DFT results

Crystal & Symmetry & Case & Method & Remark & Result & measured \\
\hline
Cs2NaMnH6 & P-3m1 & neutral H vacancy, 30-atom cell & r2SCAN & - & theoretical largest eigenvalue gap in the neighborhood of the Fermi level 1.005 eV; theoretical ε(lowest unoccupied) − ε(highest occupied) 0.749 eV & - \\
CuSiO$_3$ & P2$_1$/m, monoclinic & Co incorporated on the Cu sublattice ($\mathrm{Co_{Cu}}$), substitution level 1/6 & r2SCAN+rVV10 & not the ground state & theoretical largest eigenvalue gap in the neighborhood of the Fermi level 0.904 eV; theoretical ε(lowest unoccupied) − ε(highest occupied) 0.904 eV & undoped CuSiO3 (dehydrated dioptase, R-3): band gap = 3.52 eV (powder, 300 K, UV-VIS reflectance) \\
PdBaTe & P6$_3$/mmc, hexagonal & neutral Te vacancy defect ($\mathrm{Vac_{Te}}$), 24-atom simulation cell & HSEsol & - & theoretical largest eigenvalue gap in the neighborhood of the Fermi level 0.237 eV; theoretical ε(lowest unoccupied) − ε(highest occupied) 0.237 eV & - \\
orthorhombic BaCaSn₂O₆ & No. 31 & neutral Ca on the Ba site (Ca_Ba), 40-atom cell & GW (G0W0@HSE06) & - & theoretical largest eigenvalue gap in the neighborhood of the Fermi level 3.947 eV; theoretical ε(lowest unoccupied) − ε(highest occupied) 3.947 eV & - \\
CsRbMgSn & Amm2 & - & HSE06 & - & theoretical largest eigenvalue gap in the neighborhood of the Fermi level 0.470 eV; theoretical ε(lowest unoccupied) − ε(highest occupied) 0.470 eV & - \\
wurtzite ZnSe & P6$_3$mc, hexagonal & Sc incorporated on the Zn sublattice ($\mathrm{Sc_{Zn}}$), substitution level 1/24 & r2SCAN & doubtful: the moment doesn't fit the electron count, so bands are partly filled on this k-mesh & theoretical largest eigenvalue gap in the neighborhood of the Fermi level 1.979 eV; theoretical ε(lowest unoccupied) − ε(highest occupied) 0.000 eV & undoped ZnSe (wurtzite, P63mc): band gap = 2.83 eV (300 K, direct) \\
Sr2CaPbTe4 & P2/m & neutral Pb vacancy, 32-atom cell & HSE06 & - & theoretical largest eigenvalue gap in the neighborhood of the Fermi level 2.560 eV; theoretical ε(lowest unoccupied) − ε(highest occupied) 0.000 eV; total spin moment per cell 2 Bohr magnetons; highest spin magnetic moment among all atomic sites 0.186 Bohr magnetons & - \\
GeBi$_2$Te$_4$ & R$\bar{3}$m, rhombohedral & P incorporated on the Bi sublattice ($\mathrm{P_{Bi}}$), substitution level 1/8 & mBEEF & - & theoretical largest eigenvalue gap in the neighborhood of the Fermi level 0.604 eV; theoretical ε(lowest unoccupied) − ε(highest occupied) 0.604 eV & undoped GeBi2Te4 (R-3m): band gap = 0.18 eV \\
CrCuO$_2$ & C2/m, monoclinic & neutral H at an interstitial site ($\mathrm{H_{i}}$), 32-atom simulation cell & M06-2X & doubtful & theoretical largest eigenvalue gap in the neighborhood of the Fermi level 4.719 eV & undoped CrCuO2 (R-3m): band gap = 3.2 eV \\
LiFrPo & P4/nmm, tetragonal & Na incorporated on the Li sublattice ($\mathrm{Na_{Li}}$), substitution level 1/8 & r2SCAN & - & theoretical largest eigenvalue gap in the neighborhood of the Fermi level 1.673 eV; theoretical ε(lowest unoccupied) − ε(highest occupied) 1.673 eV & - \\
Li$_2$NaKS$_2$ & P4mm, tetragonal & neutral Li vacancy defect ($\mathrm{Vac_{Li}}$), 24-atom simulation cell & HISS & - & theoretical largest eigenvalue gap in the neighborhood of the Fermi level 3.443 eV; theoretical ε(lowest unoccupied) − ε(highest occupied) 0.412 eV; total spin moment per cell 1 Bohr magnetons; highest spin magnetic moment among all atomic sites 0.337 Bohr magnetons & - \\
TeSe2 & C2 & Al substituting for Te, 1 in 8 & rVV10 & - & theoretical largest eigenvalue gap in the neighborhood of the Fermi level 0.221 eV; theoretical ε(lowest unoccupied) − ε(highest occupied) 0.000 eV & - \\
ilmenite-type CuVO3 & R-3 & - & DD-PBE0 & - & theoretical largest eigenvalue gap in the neighborhood of the Fermi level 0.971 eV; theoretical ε(lowest unoccupied) − ε(highest occupied) 0.971 eV & - \\
LiNaCs$_2$Te$_2$ & P$\bar{4}$m2, tetragonal & - & WC & - & theoretical largest eigenvalue gap in the neighborhood of the Fermi level 2.088 eV; theoretical ε(lowest unoccupied) − ε(highest occupied) 2.088 eV & - \\
SnBi$_2$PbO$_6$ & R$\bar{3}$, rhombohedral & - & HSE06 & - & theoretical largest eigenvalue gap in the neighborhood of the Fermi level 2.648 eV; theoretical ε(lowest unoccupied) − ε(highest occupied) 2.648 eV & - \\
Pb5SnTe6 & P2/m & neutral Pb vacancy (site 2 of 3), 24-atom cell & HSE06 & - & theoretical largest eigenvalue gap in the neighborhood of the Fermi level 0.830 eV; theoretical ε(lowest unoccupied) − ε(highest occupied) 0.000 eV & - \\
TaLi$_3$SSe$_3$ & R3m, rhombohedral & neutral S vacancy defect ($\mathrm{Vac_{S}}$), 32-atom simulation cell & PBEsol & doubtful & theoretical largest eigenvalue gap in the neighborhood of the Fermi level 1.379 eV & - \\
β-AlAgO$_2$ & - & - & RS-DDH+SOC & - & theoretical largest eigenvalue gap in the neighborhood of the Fermi level 3.153 eV; theoretical ε(lowest unoccupied) − ε(highest occupied) 3.153 eV & band gap = 2.95 eV (powder) \\
IrRuSrO$_6$ & P312, trigonal & - & HSE06 & doubtful & theoretical largest eigenvalue gap in the neighborhood of the Fermi level 1.524 eV; theoretical ε(lowest unoccupied) − ε(highest occupied) 1.524 eV; highest spin magnetic moment among all atomic sites 1.981 Bohr magnetons & - \\
ZrAgYS$_4$ & Imma, orthorhombic & Br incorporated on the S sublattice ($\mathrm{Br_{S}}$) (next to 1 Ag, 2 Y and 1 Zr), substitution level 1/16 & LDA & - & theoretical largest eigenvalue gap in the neighborhood of the Fermi level 0.623 eV; theoretical ε(lowest unoccupied) − ε(highest occupied) 0.000 eV & - \\
LaTiNbO6 & C2 & F substituting for O (site 2 of 6), 1 in 24 & HSEsol & - & theoretical largest eigenvalue gap in the neighborhood of the Fermi level 3.307 eV; theoretical ε(lowest unoccupied) − ε(highest occupied) 1.709 eV; total spin moment per cell 1 Bohr magnetons; highest spin magnetic moment among all atomic sites 0.562 Bohr magnetons & - \\
γ-MoCuO$_4$ & - & - & r2SCAN+rVV10 & - & theoretical largest eigenvalue gap in the neighborhood of the Fermi level 0.932 eV; theoretical ε(lowest unoccupied) − ε(highest occupied) 0.932 eV & - \\